{"compound": "Na₂PtS₂", "space_group": "Cmc2₁, orthorhombic", "method": "LDA", "ΔEf [eV per atom]": -1.0}
{"compound": "Ag₂CuO(SeO₃)", "space_group": "P1̄, triclinic", "method": "r²SCAN+rVV10", "ρ [g/cc]": 6.32, "formation energy ΔEcp relative to the most competing phases [meV per atom]": 48, "E_coh [eV per atom]": 3.67}
{"compound": "SnGeSe₃", "space_group": "P2₁/c, monoclinic", "system": "2D slab, 2-layer stack", "method": "LDA", "valence band maximum below the vacuum level [eV]": 5.3}
{"compound": "PtGe", "space_group": "P63/mmc", "method": "r²SCAN", "N(EF) with SOC [per eV per atom]": 0.41}
{"compound": "Lu₂CuPo₂O₆(SO₄)₂", "space_group": "P1̄, triclinic", "method": "r²SCAN+U", "6p-projected electron count per Po site in the occupied bands": 1.8, "occupied Po 6p band center relative to the valence band maximum [eV]": -4.20, "3p-projected electron count per S site in the occupied bands": 1.2, "occupied S 3p band center relative to the valence band maximum [eV]": -6.68, "2p-projected electron count per O site in the occupied bands": 4.9, "occupied O 2p band center relative to the valence band maximum [eV]": -2.98}
{"compound": "Gd₂Bi₂O₇", "space_group": "Fd3̄m, cubic", "method": "r²SCAN", "ΔEf [eV per atom]": -2.2}
{"compound": "YMnTe₃", "space_group": "P2₁/m, monoclinic", "method": "r²SCAN+rVV10", "one-dimensional rms displacement of Y atoms at 298 K [Å]": 0.101, "one-dimensional rms displacement of Mn atoms at 298 K [Å]": 0.107, "one-dimensional rms displacement of Te atoms at 298 K [Å]": 0.105}
{"compound": "PtS2", "space_group": "P63mc", "expt.": "PtS2 (P-3m1): highest zone-centre phonon 343 cm⁻¹ (film, Raman)", "method": "r²SCAN+rVV10", "remark": "without LO-TO splitting", "highest phonon wavenumber at q = 0 (without LO–TO splitting) [1/cm]": 346}
{"compound": "NaFe₂IO₆", "space_group": "R3, rhombohedral", "method": "r²SCAN+rVV10", "ΔEf [eV per atom]": -1.3}
{"compound": "CoPt₈", "space_group": "I4/mmm, tetragonal", "method": "r²SCAN", "net spin moment [μ_B/atom]": 0.5}
{"compound": "Ba₂PbZrO₆", "space_group": "Fm3̄m, cubic", "method": "r²SCAN", "highest-frequency O NQR line [MHz]": 1.11}
{"compound": "Ni₇Sn₃", "space_group": "C2/m, monoclinic", "method": "r²SCAN", "imaginary dielectric function ε2 (interband only) at 3 eV": 8.5, "imaginary dielectric function ε2 (interband only) at 5 eV": 11}
{"compound": "Ca₂AgBiS₄", "space_group": "Fmm2, orthorhombic", "method": "r²SCAN", "remark": "signs depend on the cell's orientation", "Pockels tensor component r51 [pm/V]": 52.9, "Pockels tensor component r33 [pm/V]": 38.1, "Pockels tensor component r13 [pm/V]": 33.0, "Pockels tensor component r23 [pm/V]": 4.02, "Pockels tensor component r42 [pm/V]": 1.83}
{"compound": "MgZr₄S₈", "space_group": "C2/m, monoclinic", "method": "r²SCAN", "elastic modulus c44 [GPa]": 20.6, "elastic modulus c55 [GPa]": 19.8, "elastic modulus c66 [GPa]": 49.7, "elastic modulus c15 [GPa]": 5.0, "elastic modulus c25 [GPa]": -5.3, "elastic modulus c35 [GPa]": 1.7}
{"compound": "α-Al2O3", "space_group": "R-3c", "system": "Ca on Al's site next to Zn on Al's site", "method": "PBE0", "remark": "the host may rearrange around Ca_Al–Zn_Al(+2); the host may rearrange around Ca_Al–Zn_Al(+1)", "double donor level (+2/+1) above Ev [eV]": 0.64}
{"compound": "Pb2SiO6", "space_group": "C2/c", "method": "r²SCAN", "ΔEf [eV per atom]": -1.5}
{"compound": "Ca₂Ru₂O₇", "space_group": "Ima2, orthorhombic", "method": "r²SCAN", "lowest optical phonon frequency at Γ [1/cm]": 74}
{"compound": "RhGaGe", "space_group": "Ima2, orthorhombic", "method": "r²SCAN", "spectral width of the indefinite-permittivity range [eV]": 0.00, "mean imaginary dielectric constant ε₂ due to interband transitions at wavelengths of 800 to 2500 nm": 35}
{"compound": "Ti3Al7", "space_group": "P-1", "method": "GGA-PBEsol", "DOS near EF (about ±0.4 eV) [states/eV per atom]": 0.473}
{"compound": "La₂Ni₄CuGa₃", "space_group": "P4̄m2, tetragonal", "method": "r²SCAN", "unscreened intraband plasma energy [eV]": 4.25, "smallest principal value of unscreened ħω_p [eV]": 3.04, "energy of the lowest plasmon mode [eV]": 13.40, "Q_LSP (−ε′/ε″) at 633 nm": 0.43, "solar absorptance of an opaque sample [%]": 37, "luminous transmittance of a 10 nm thick film [%]": 27}
{"compound": "Cu6SnSi", "space_group": "Pmm2", "method": "r²SCAN", "N(EF) with SOC [per eV per atom]": 0.24}
{"compound": "PbP₇", "space_group": "P2₁/c, monoclinic", "method": "r²SCAN", "mean atoms-in-molecules (AIM) charge on Pb [e]": 0.84, "mean atoms-in-molecules (AIM) charge on P [e]": -0.12}
{"compound": "Fe₈OsAl₆Si₉", "space_group": "P1̄, triclinic", "method": "r²SCAN", "average volume per atom [A^3/atom]": 12}
{"compound": "NaTlSn₂I₆", "space_group": "R3, rhombohedral", "method": "r²SCAN+rVV10", "energy above the convex hull [meV per atom]": 45, "E_coh [eV per atom]": 2.63, "ρ [g/cc]": 4.90, "energy of formation including the spin-orbit interaction [eV per atom]": -0.681}
{"compound": "MoRuIrO₆", "space_group": "P3m1, trigonal", "system": "+1% biaxial (0001) strain at constant perpendicular cell length", "method": "PBEsol+U", "DOS near EF (about ±0.2 eV) [states/eV per atom]": 0.256, "spin polarization near the Fermi level [%]": 3.54, "maximum site-projected spin moment [μ_B]": 1.891}
{"compound": "ZnV₂O₆", "space_group": "P1̄, triclinic", "system": "holes in the valence band", "method": "r²SCAN + spin-orbit coupling", "(PF/τ)_max (300 K) [×10¹⁰ W/(m K² s)]": 12, "(PF/τ)_max (600 K) [×10¹⁰ W/(m K² s)]": 17, "(PF/τ)_max (900 K) [×10¹⁰ W/(m K² s)]": 18}
{"compound": "(100) K₂SrCu(NO₂)₆ surface", "space_group": "Fmmm, orthorhombic", "system": "top layer half a layer of K₂O₄, then N", "method": "r²SCAN", "sphere-integrated magnetic moment of the topmost copper atoms [μ_B]": 0.53}
{"compound": "RuNiAgAl₂", "space_group": "I4mm, tetragonal", "method": "PET-OMat-S (machine-learned potential)", "remark": "without LO-TO splitting", "highest phonon wavenumber at q = 0 (without LO–TO splitting) [1/cm]": 335}
{"compound": "La₃Ag₂Zn₂Si₄", "space_group": "Immm, orthorhombic", "method": "r²SCAN", "modulus of elasticity in shear [GPa]": 59.4, "modulus of elasticity in tension [GPa]": 144, "negative ratio of transverse to axial strain": 0.22, "ρ [g/cc]": 6.23, "inverse volume compressibility [GPa]": 84.4, "AU": 0.10}
{"compound": "YBS3", "space_group": "P21/c", "system": "electrons", "method": "HSE06 + spin-orbit coupling", "thermoelectric power at room temperature and a carrier density of 1e+18 cm⁻³ [uV/K]": -544, "thermoelectric power at room temperature and a carrier density of 1e+19 cm⁻³ [uV/K]": -348, "thermoelectric power at room temperature and a carrier density of 1e+20 cm⁻³ [uV/K]": -174, "thermoelectric power at room temperature and a carrier density of 1e+21 cm⁻³ [uV/K]": -75}
{"compound": "F-43m GaP(110) on Fd-3m Si(110)", "expt.": "the interface of Si with GaP: valence band offset 0.8 eV (Si's edge is the higher, (110) face, amorphous or crystalline Si on GaP(110), photoemission), conduction band offset 0.33 eV (in size, (110) face, amorphous or crystalline Si on GaP(110), photoemission)", "method": "r²SCAN+rVV10 with HSE06 band edges", "valence band offset Ev(GaP) − Ev(Si) [eV]": -0.39, "conduction band offset Ec(GaP) − Ec(Si) [eV]": 0.71}
{"compound": "Na(110) on Sc₂O₃(110)", "method": "r²SCAN+rVV10 with HSE06 band edges", "electron injection barrier [eV]": 1.26}